Simulation summary

We ran DFT-r2SCAN on monoclinic Ba2O5Sb2 (space group No. 14) and found that its elastic constant (C46) is -8.1 GPa. When rhombohedral As2BeCsK2Rb (space group No. 160) is calculated with MACE-MPA-0 (machine-learned potential), the formation energy is -0.40 eV per atom. When monoclinic S2Sb (space group No. 12) is calculated with PBEsol+D3(BJ), the lowest optical phonon at the zone centre (negative if imaginary) is 55.93 cm⁻¹. We ran r²SCAN+rVV10 on HgInCl (space group I4/mmm) and found that its calculated band gap with spin-orbit coupling is 0.00 eV. When orthorhombic C3H4BrN3O3Pb (space group No. 33) is calculated with r²SCAN+rVV10, the field gradient Vzz (Pb) is -6.99 ×10²¹ V/m², the field gradient's asymmetry (Pb) is 0.72, the field gradient Vzz (Br) is 8.64 ×10²¹ V/m², the field gradient's asymmetry (Br) is 0.82, the quadrupole coupling size (Br) is 64.5 MHz and the highest NQR line (Br) is 35.7 MHz. We ran r²SCAN+rVV10 on MgAu(110) [Pm-3m] on VP(10-10) [P63/mmc] and found that its work of separation is 1.63 J/m², its shortest distance across is 2.39 Å and its contact potential is -0.65 eV. When triclinic AmClMnO6Se2 (space group No. 2) is calculated with r²SCAN+U, the energy above hull is 0.0 meV/atom, the density is 5.48 g/cm³ and the formation energy with spin-orbit coupling is -1.794 eV/atom. When Nd2Te4O11 (space group C2/c) is calculated with DFT-r2SCAN (remark: 4f levels left out), the calculated band gap is 3.83 eV. In experiments on Gd2O3 (Ia-3), the volume is 15.80 Å³/atom (293 K, diffraction). When monoclinic gadolinia is calculated with r²SCAN+rVV10, the volume is 14.3 Å³ per atom. We ran DFT-r2SCAN on cubic rubidium tantalum fluoride RbTaF3 (space group No. 221) (ε_biax = -2.25% in the (001) plane) and found that its lowest optical phonon at the zone centre (negative if imaginary) is 77.08 cm⁻¹. We ran r²SCAN shifted to the HSE06 gap on rhombohedral barium aluminum tantalate (space group No. 166) and found that its refractive index at long wavelengths is 1.99, its electronic permittivity is 3.94, its refractive index at 589 nm is 2.02, its birefringence at long wavelengths is 0.002, its birefringence at 589 nm is 0.003 and its Abbe number is 41. We ran DFT-r2SCAN on Ca8PdGa2 (space group C2/m) and found that its reflectance (450 nm) is 52 %, its reflectance (550 nm) is 53 %, its reflectance (633 nm) is 56 % and its reflectance (650 nm) is 57 %.